DFT results

formula; symmetry; system; functional; result
Co3Pt2; Fdd2; -; r2SCAN; density of states at the Fermi level 0.78 per eV per atom
Ba3FeTa2O9; P-3m1; +3% isotropic strain within the (0001) plane; optB88-vdW; net magnetic moment μ 0.3 Bohr magnetons per atom
Mo6ZnSi; Pm-3; -; r2SCAN; "elastic stiffness C11 476 GPa; elastic stiffness C12 140 GPa; elastic stiffness C44 114 GPa"
hexagonal YSi2 (10-10) with a Ga (111) overlayer; -; -; r2SCAN+rVV10; "ideal work of separation (W_sep) 1.49 J m⁻²; shortest interatomic distance across the interface 2.43 Å; contact potential -0.22 eV"
Cd2HfO4; Cmmm; -; MACE-MPA-0 (machine-learned potential); volume per atom 14 Å^3/atom
β′-YMg7; -; NM calculation; r2SCAN; "crystal density 2.27 g/cc; energy of cohesion 2.06 eV/atom; electronic density of states at the Fermi level N(EF) 0.519 per eV per atom"
Pd2Au13; P-1; -; r2SCAN; resistivity–mean free path product along the worst axis 12.5 ×10⁻¹⁶ Ω m²
Sc3Co2Si2; Pbcm; -; r2SCAN; "mean Bader basin volume V_Bader of Sc 11.5 Å^3; mean Bader basin volume V_Bader of Co 17.8 Å^3; mean Bader basin volume V_Bader of Si 21.2 Å^3"
Rh (111)/Ti-terminated PbTiO3 (100) (tetragonal perovskite structure); -; -; r2SCAN+rVV10 with HSE06 band edges; n-type Schottky barrier 1.12 eV
B6O; R-3m; (10-11) surface, ending in O over 2 B; r2SCAN; half the trace of the surface stress tensor (tensile positive) -1.5 N/m
calcium zirconium sulfide (CaZrS3); Pnma; -; r2SCAN; "√⟨u_a²⟩ of S at 298 K 0.087 Å; rms displacement of S along the b axis at 298 K 0.084 Å; root-mean-square displacement of sulfur along the c axis at 298 K 0.089 Å"
Ca2Pd3Sn2; C2/m; -; r2SCAN; "abs. cross section per particle volume (small sphere in water, 400–700 nm) 23 μm²/μm³; abs. cross section per particle volume (small sphere in water, 700–1350 nm) 6.2 μm²/μm³"
calcite-type FeBO3; R-3c; -; HSEsol; theoretical electronic band gap 3.6 eV
monoclinic HfZrO4 (10-2) [ferroelectric hafnia (210)] with a BiNbO4 (010) overlayer; -; -; r2SCAN+rVV10; "ideal work of separation (W_sep) 1.34 J m⁻²; shortest interatomic distance across the interface 2.05 Å; dipole potential step across the interface -1.33 eV"
K2NiF4-type C2S; -; -; an estimate of Ce³⁺'s light (PBEsol ΔSCF and a learned potential's force constants, scaled to measurement); predicted energy of the 5d–4f luminescence of Ce³⁺ 3.00 eV
HfPdGa2; Cmcm; -; r2SCAN; ΔEf -0.6 eV/atom